Simulation summary

Within r2SCAN, NbWS (space group P4/nmm) is found to have a computed band gap of 0.0 eV.
RbMnCu3As2 (space group Pnma) was studied in r2SCAN+rVV10, where its computed band gap equals 0.0 eV.
BiNb2SbS4 (space group P-3m1) (-1% biaxial strain in the (0001) plane) was studied in LDA, where its computed band gap equals 0.0 eV.
When CuSiO3 (dehydrated dioptase, R-3) is measured, the band gap is 3.52 eV (powder, 300 K, UV-VIS reflectance). CuSiO3 (space group Pmma) was studied in PBE, where its computed band gap equals 1.1 eV.
Experiment gives CsF (Fm-3m) a band gap of 9.9 eV. rocksalt CsF was studied in GW (G₀W₀@PBE), where its computed band gap equals 8.3 eV.
Within HSE06, NaZnSb (space group P63mc) is found to have a computed band gap of 0.7 eV.
Measurements on bulk CsNiCl3 (P63/mmc) find an optical gap of 3.51 eV (powder, diffuse reflectance). Within PBEsol, a CsNiCl3(11-20) slab (space group P63/mmc) (14.2 Å film) is found to have a computed band gap of 0.6 eV.
Within HSE06, K2PdAs2 (space group Cmcm) is found to have a computed band gap of 1.5 eV.
Measurements on Sr2InTaO6 (P21/c) find a band gap of 3.84 eV (powder, diffuse reflectance). Sr2InTaO6 (space group C2/m) was studied in PBEsol, where its computed band gap equals 3.7 eV.
As measured, BeTe (F-43m) has a band gap of 2.8 eV (indirect). wurtzite BeTe was studied in GW (G₀W₀@PBEsol), where its computed band gap equals 3.0 eV.
Within HSE06@PBE, a 2H-GeC(10-10) slab (16.9 Å film, hydrogen-capped) is found to have a computed band gap of 3.3 eV.
HgBeSiS4 (space group I-4) was studied in HSE06, where its computed band gap equals 2.9 eV.